In the gas phase, V has an electron affinity of 51 kJ/mol as a free atom.

In the gas phase, Cr has an electron affinity of 65 kJ/mol as a free atom.

What is the electron affinity of Mn? It is zero or negative, since the atom doesn't bind an extra electron.

The measured electron affinity of Fe is 15 kJ/mol.

The electron affinity of the Co atom is 64 kJ/mol.

The element Ni has an electron affinity of 112 kJ/mol.

The electron affinity of the Cu atom is 119 kJ/mol.

The electron affinity of Zn is not positive, as its atom forms no stable anion.

The element Ga has an electron affinity of 29 kJ/mol.

Ge's electron affinity is 119 kJ/mol.